First-principles data

At the PBE+U level, Ni2SiO4 (space group Fd-3m) shows a G_iso of 96.2 GPa, a Young's modulus (isotropic average) of 248 GPa, a Poisson's ratio (polycrystalline average) of 0.288, an elastic modulus C11 of 319 GPa, an elastic modulus C12 of 133 GPa and an elastic modulus C13 of 133 GPa. In the lab, Ni2SiO4 (Fd-3m) shows a shear modulus of 106 GPa (spinel, single crystal, 298 K), a C11 of 366 GPa (single crystal, 293 K, Brillouin spectroscopy) and a C12 of 155 GPa (single crystal, 293 K, Brillouin spectroscopy). In the lab, Ni2SiO4 (olivine, Pnma) shows a Poisson's ratio of 0.29 (single crystal, 298 K, Hill average of single-crystal constants, Brillouin scattering).

According to r2SCAN+U, CaMg2NpO6 (space group R3, no. 146) has a ΔE_f of -3.1 eV/atom.